rhombohedral Pd3Pt2Ni3 (R3m) (at 16 GPa) was studied in MACE-MPA-0 (machine-learned potential), where its V/N equals 13.1 Å^3/atom. In experiments on WN (P-6m2), the volume is 10.23 Å³/atom (diffraction). Within MACE-MPA-0 (machine-learned potential), hexagonal WN (P63mc) (started as wurtzite) is found to have a V/N of 12.0 Å^3/atom. Within DFT-LDA, GaIn3N3As (P3m1) is found to have a V/N of 16.4 Å^3/atom. Experiment gives CdSe (P63mc) a volume of 28.05 Å³/atom (diffraction). rock-salt CdSe was studied in hybrid DFT (HSE06), where its V/N equals 23.0 Å^3/atom. orthorhombic TaV2Ni6Zn3 (Cmmm) was studied in DFT (r2SCAN), where its V/N equals 12.0 Å^3/atom. Mn2FeGe3 (Cmmm) was studied in DFT (PBEsol), where its V/N equals 14.3 Å^3/atom. Within hybrid DFT (HSE06), MgSnN2 (I-42d) is found to have a V/N of 13.9 Å^3/atom. Within DFT (r2SCAN), monoclinic Ag3ClF4 (Cc) is found to have a V/N of 16.9 Å^3/atom. orthorhombic AlBSb2 (Pmn21) was studied in PET-OMat-S (machine-learned potential), where its V/N equals 23.8 Å^3/atom. monoclinic VSe2 (C2/m) was studied in rev-vdW-DF2, where its V/N equals 19.3 Å^3/atom. Experimentally, Ni2B (I4/mcm) at ambient pressure has a volume of 8.82 Å³/atom (diffraction). Within DFT (r2SCAN), tetragonal Ni2B (I4/mcm) (at 6 GPa) is found to have a V/N of 8.4 Å^3/atom. Within DFT (PBEsol), trigonal Nb4Mn6NiBe (P-3m1) is found to have a V/N of 12.5 Å^3/atom. Within DFT (r2SCAN), BaIn4Bi2 (P42/mnm) is found to have a V/N of 32.7 Å^3/atom. Within r2SCANh, trigonal CrTiSi3C5 (P3m1) (-0.5% biaxial strain in the (0001) plane) is found to have a V/N of 11.0 Å^3/atom. Within DFT (r2SCAN), trigonal LaPdPtGa (P-3m1) is found to have a V/N of 20.7 Å^3/atom. monoclinic Na2CuNiF6 (P21/c) was studied in DFT (r2SCAN), where its V/N equals 11.4 Å^3/atom. monoclinic TaNbAsSb (Pc) was studied in optB88-vdW, where its V/N equals 20.0 Å^3/atom. tetragonal Ba2Cu3O2Se2 (I4/mmm) was studied in DFT (r2SCAN), where its V/N equals 18.4 Å^3/atom. rhombohedral La2SbAs (R-3m) was studied in DFT (PBEsol), where its V/N equals 30.9 Å^3/atom. Within DFT (PBEsol), trigonal Cu3Sc3SeS5 (P31m) is found to have a V/N of 20.6 Å^3/atom. Within hybrid DFT (HSE06), orthorhombic La3YBi4 (Cmmm) is found to have a V/N of 35.2 Å^3/atom. tetragonal CoNiAgAl3 (P4mm) was studied in DFT (PBEsol), where its V/N equals 13.0 Å^3/atom. Within DFT (PBEsol), orthorhombic Ti5Pb3 (Cmmm) is found to have a V/N of 19.0 Å^3/atom. Within r2SCAN+rVV10, triclinic TiV2Te6 (P-1) is found to have a V/N of 27.1 Å^3/atom. Within r2SCAN+rVV10, triclinic Ti2SiO6 (P-1) is found to have a V/N of 11.3 Å^3/atom. Within DFT (r2SCAN), hexagonal MgPtZn (P-6m2) is found to have a V/N of 15.8 Å^3/atom. Measurements on WAlO4 (C2/m) find a volume of 9.78 Å³/atom (diffraction). Within DFT (PBEsol), WAlO4 (C2/m) is found to have a V/N of 9.9 Å^3/atom. orthorhombic Ca2Pd2GaAl (Ibam) was studied in DFT (r2SCAN), where its V/N equals 21.4 Å^3/atom. Experimentally, YBa2Cu3O6 (P4/mmm) has a volume of 14.75 Å³/atom (diffraction). Within MACE-MPA-0 (machine-learned potential), tetragonal YBa2Cu3O6 (P4/mmm) is found to have a V/N of 15.4 Å^3/atom. Within SevenNet-l3i5 (machine-learned potential), K2CdSnS4 (I-42m) is found to have a V/N of 26.8 Å^3/atom. Within PET-OMAD-S (machine-learned potential), RbKZn2As2 (P-3m1) is found to have a V/N of 26.8 Å^3/atom. orthorhombic Cu4GaGe (Cmcm) was studied in DFT (r2SCAN), where its V/N equals 13.3 Å^3/atom.